| Crystal | Space group | Theory | Result | observed |
|---|---|---|---|---|
| cubic UO3 | Pm-3m | HSE06 | computed E_g (direct) 3.63 eV | UO3 (P21): band gap = 2.17 eV (experimental value quoted from Idriss) |
| 2H-AuAlO2 | P63/mmc | HSE06 | computed E_g (direct) 2.61 eV; density 9.57 g/cm3; formation energy with respect to competing phases 42 meV atom⁻¹ | - |
| weberite-type TaY3O7 | C2221 | HSE06 | computed E_g (direct) 5.43 eV; computed band gap including spin-orbit coupling 5.13 eV | - |
| orthorhombic ScTlO2 | Pmn21 | r²SCAN | computed E_g (direct) 1.72 eV | - |
| orthorhombic TeO2 | Fdd2 | HSE06 | computed E_g (direct) 5.20 eV | TeO2 (alpha-TeO2 (paratellurite), P41212): smallest direct gap = 3.79 eV (powder, diffuse reflectance spectroscopy) |
| orthorhombic AmBO3 | Pnma | HSE06 | computed E_g (direct) 3.48 eV | - |
| Li2MnSe2 | Fdd2 | HSE06 | computed E_g (direct) 3.79 eV | - |
| Cr4C2SCl2 | P63/mmc | r2SCAN+rVV10 | computed E_g (direct) 0.85 eV | - |
| trigonal BiLi3N2 | P-3m1 | HSE06 | computed E_g (direct) 1.11 eV | - |
| trigonal LuAgLi2Cl6 | P-31c | HSE06 | computed E_g (direct) 5.41 eV | - |
| iridarsenite (IrAs2) | P21/c | HSE06 | computed E_g (direct) 1.58 eV | - |
| orthorhombic BaTlBr3 | Pnma | HSE06 | computed E_g (direct) 4.76 eV | - |
| monoclinic MoAcBO6 | P21 | HSE06 | computed E_g (direct) 5.52 eV | - |
| SrNiMnO4 | P21/m | r²SCAN | computed E_g (direct) 1.38 eV | - |
| BeSnF4 | P21 | r²SCAN | computed E_g (direct) 4.96 eV | - |
| triclinic SnHg2Br6 | P-1 | HSE06 | computed E_g (direct) 2.43 eV; computed band gap including spin-orbit coupling 2.23 eV | - |
| tetragonal ZnNaAs | P4/nmm | HSE06 | computed E_g (direct) 1.22 eV | - |
| cubic Ir2MgSe4 | Fd-3m | HSE06 | computed E_g (direct) 1.91 eV | - |
| hexagonal VCsBr3 | P63/mmc | HSE06 | computed E_g (direct) 4.19 eV; density 4.22 g/cm3 | - |
| tetragonal MnCs3I5 | I4/mcm | r2SCAN+U | computed E_g (direct) 3.64 eV | - |
| trigonal Bi2AcLi2K | P-3m1 | r²SCAN | computed E_g (direct) 1.33 eV | - |
| cubic SrSiF6 | Fm-3m | HSE06 | computed E_g (direct) 9.31 eV | - |
| antifluorite Be2C | - | r²SCAN | computed E_g (direct) 4.61 eV | - |
| rhombohedral AgRb2As7 | R3 | HSEsol | computed E_g (direct) 2.02 eV; density 4.17 g/cm3 | - |